r²SCAN predicts that MnPt2Cu [P4/mmm] has an interband ε2 (0.5 eV) of 54, an interband ε2 (0.75 eV) of 40, an interband ε2 (1 eV) of 37, an interband ε2 (1.25 eV) of 30, an interband ε2 (1.5 eV) of 25 and an interband ε2 (2 eV) of 22.

r²SCAN gives Ca3Ga2Pd7 [R-3m, rhombohedral] an interband ε2 (3 eV) of 9.1 and an interband ε2 (5 eV) of 5.1.

r²SCAN predicts that In3GaO6 [R-3] has an electron Frohlich coupling of 0.953, an electron polaron binding of 69 meV, an electron polaron mass of 0.25 m_e and a mean longitudinal polar phonon of 71 meV.

r²SCAN gives ordered In0.25Ga0.75N [P3m1, trigonal] (at 300 K) a lattice thermal conductivity (a) of 99 W/(m K), a lattice thermal conductivity (b) of 99 W/(m K) and a lattice thermal conductivity (c) of 56 W/(m K). When In0.25Ga0.75N (alloy, P63mc) is measured, the thermal conductivity is 2.8 W/(m K) (film, 608 nm, 295 K, time-domain thermoreflectance).

r²SCAN predicts that B1 cerium mononitride (at 600 K) has a cubic forces at classical thermal displacements percent of harmonic of 19, a four phonon percent of heat carrying phonons scattering of 10 and a tunnelling percent of conductivity of 2.

r²SCAN+U gives BaMoO8P2 [P-1, triclinic] a formation energy of -2.70 eV/atom.

r²SCAN predicts that neutral v_{F} in Be3F9RbZn [P-6c2, hexagonal] (site 12l at 0.08 0.42 0.12, F-rich) has a unrelaxed formation energy of 6.89 eV and a change of net moment of 1 μB.

GW (G0W0@HSE06) predicts that Cl8FeLi6 [I4/mmm, tetragonal] has a calculated least direct gap of 5.38 eV, a calculated band gap with spin-orbit coupling of 5.35 eV, a quasiparticle weight at valence top of 0.76 and a quasiparticle weight at conduction bottom of 0.77.

r²SCAN with HSE06 band edges gives v_{O} in AlO6SbSn [P-31c, trigonal] (remark: further charges may be stable) a zero phonon line (hole capture at charge +1) of 2.23 eV, a relaxation energy (hole capture at charge +1) of 1.17 eV, a mean phonon energy (hole capture at charge +1) of 49 meV, a lower bound on the Huang Rhys factor (hole capture at charge +1) of 23.8, a classical barrier to nonradiative capture (hole capture at charge +1) of 0.24 eV and an emission peak if radiative (hole capture at charge +1) of 1.06 eV.

r²SCAN predicts that La3CuIn3 [C2/m] has a resistivity times mean free path along worst axis of 62.0 ×10⁻¹⁶ Ω m².

r²SCAN+rVV10 gives CdGeSe3 [C222, orthorhombic] a density of 5.15 g/cm³, an energy above competing phases of 25 meV/atom and a cohesive energy of 3.15 eV/atom.

r²SCAN+rVV10 predicts that BrCl8Pu2 [P-1, triclinic] has a nearest neighbours (Pu–Cl) of 2.50 Å and a nearest neighbours (Br–Cl) of 2.88 Å.